{"compound": "KTa(PO4)2", "space_group": "C2/m, no. 12", "method": "r²SCAN", "volume [Å³ per atom]": 15.4}
{"compound": "BaCrS2", "space_group": "P4/nmm, no. 129", "method": "r²SCAN+rVV10", "formation energy [eV per atom]": -1.67}
{"compound": "RbLi2AcF6", "space_group": "P4/mmm, no. 123", "method": "r²SCAN, of the electrons alone, at long wavelengths", "refractive index": 1.564, "birefringence": 0.020}
{"compound": "Ir2B", "space_group": "P63/mmc", "method": "r²SCAN", "density [g/cm³]": 18.48, "cohesive energy [eV/atom]": 6.97, "states at Fermi level [per eV per atom]": 0.60}
{"compound": "As4SeS4", "space_group": "C2/c, no. 15", "method": "HSE", "theoretical least direct gap [eV]": 2.11}
{"compound": "KCrCl3", "space_group": "Pnma, no. 62", "method": "r²SCAN+rVV10", "magnetic moment [μB per atom]": 0.80}
{"compound": "B20 PtAl", "space_group": "P213, no. 198", "system": "at 2.5 gigapascals", "method": "GGA-PBEsol", "Poisson's ratio (Hill average)": 0.326, "longitudinal speed of sound in a polycrystal [km/s]": 5.038, "transverse speed of sound in a polycrystal [km/s]": 2.559, "elastic Debye temperature [K]": 352.1}
{"compound": "Cs2Rb3NaSe3", "space_group": "Amm2, no. 38", "method": "r²SCAN+rVV10", "volume [Å³ per atom]": 36.8}
{"compound": "BaPbF2Cl2", "space_group": "R-3m, no. 166", "method": "GGA-PBE", "formation energy [eV per atom]": -2.29}
{"compound": "Rb3CuO3", "space_group": "P-62m", "method": "r²SCAN", "density [g/cm³]": 4.20, "cohesive energy [eV/atom]": 3.21}
{"compound": "ZrMnP", "space_group": "P-62m, no. 189", "method": "GGA-PBE", "largest atomic moment [μB]": 1.58, "magnetisation [T]": 0.09, "size of the spin polarisation at Fermi level [%]": 15, "lead of parallel spins over the best other order [meV per magnetic atom]": -56, "measured": "ZrMnP (orthorhombic TiNiSi-type, Pnma): saturation moment per atom = 0.6 μB (2 K, magnetometry)"}
{"compound": "In5Sn", "space_group": "C2/m", "system": "-0.75% biaxial strain in the (010) plane", "method": "GGA-PBE", "theoretical band gap [eV]": 0.00}